Benchmark for Na2Ti6O13 (C2/m)

Formation energy: calculated: r2SCAN+D4 -3.2 eV/atom; DFT-LDA -3.213 eV/atom; HSE06 hybrid DFT -3.036 eV/atom; BEEF-vdW -2.91 eV/atom; revPBE -2.76 eV/atom; rev-vdW-DF2 -3.061 eV/atom; revPBE+D3 -2.804 eV/atom; r2SCAN meta-GGA -3.157 eV/atom; DFT (PBEsol) -2.977 eV/atom; HSEsol -3.114 eV/atom; DFT (PBE) -2.904 eV/atom; r2SCAN+D3 -3.168 eV/atom; vdW-DF3-opt2 -3.094 eV/atom; MS2 -3.018 eV/atom | measured: -6320 kJ/mol, or -3.12 eV/atom (formation enthalpy, powder, 298.15 K, hydrofluoric acid solution calorimetry)
Volume: calculated: DFT (PBEsol) 12.1 Å³/atom; SCAN 12.1 Å³/atom; AM05 12.17 Å³/atom; rVV10 12.52 Å³/atom; vdW-DF2 12.92 Å³/atom; MS2 12.18 Å³/atom; HSEsol 11.87 Å³/atom; HSE06 hybrid DFT 12.12 Å³/atom; DFT (PBE) 12.49 Å³/atom; LAK 12.37 Å³/atom; r2SCAN meta-GGA 12.18 Å³/atom; optB88-vdW 12.31 Å³/atom; DFT-LDA 11.72 Å³/atom; revPBE 12.77 Å³/atom | measured: 12.20 Å³/atom (diffraction)
Band gap: calculated: HSE06 hybrid DFT 4.70 eV; r2SCANh, on the r2SCAN structure 4.34 eV; rVV10 2.94 eV; r2SCAN meta-GGA 3.46 eV; LAK, on the r2SCAN structure 3.58 eV; PBE0 5.47 eV; BLYP 2.89 eV; DFT (PBE) 3.00 eV; PBEsol-1/2, on the r2SCAN structure 4.44 eV; HSE06, on the r2SCAN structure 4.65 eV; DFT-LDA 3.11 eV; DFT (PBEsol) 3.07 eV; an optimally tuned hybrid 5.12 eV; DD-RSH-CAM, on the r2SCAN structure 6.04 eV | measured: 3.5 eV (powder)